Task: estimate the r²SCAN result for Mg3AlN3 (R3m).
Answer: E_f -1.05 eV atom⁻¹

Task: estimate the HSE result for chalcopyrite MgGeAs₂.
Answer: theoretical bandgap energy 1.27 eV

Task: estimate the PBEsol, harmonic result for SrSmCoO₄ (I4mm).
Answer: maximum phonon frequency (PBEsol) 698 cm⁻¹, most negative phonon frequency (PBEsol, 0 if no imaginary modes) 0 cm⁻¹ and lowest Γ-point optical phonon frequency (PBEsol, negative if imaginary) 107 cm⁻¹

Q: What does r²SCAN give for IrPt4Al2Si (Pbam)?
A: The degree of current spin polarization (negative when minority-spin dominated) is 0.0 %, the smallest principal value of the plasma frequency tensor is 3.16 eV, the ω_p (maximum over directions) is 3.45 eV, the ρλ figure of merit is 21.7 10⁻¹⁶ Ω m², the best-axis resistivity scaling figure of merit ρ_0 × λ is 19.9 10⁻¹⁶ Ω m² and the (ρλ)_max (worst axis) is 24.5 10⁻¹⁶ Ω m².

Task: estimate the r²SCAN result for TbPd₃Ge₄ (C2/m).
Answer: crystallographic density D_x 8.89 g/cc, energy relative to competing phases 115 meV/atom and D(E_F) 0.43 per eV per atom

Q: What does GGA-PBEsol give for AlB2-type TiB₂?
A: The volume per atom is 8.4 Å³/atom.
When it is measured, the volume is 8.55 Å³/atom (diffraction).

Task: estimate the rev-vdW-DF2 result for SrSiH₆ (R3̄m).
Answer: E_f -0.24 eV atom⁻¹

Task: estimate the r2SCAN+rVV10 result for RaHfS₃ (I4/mcm).
Answer: E_f -2.14 eV atom⁻¹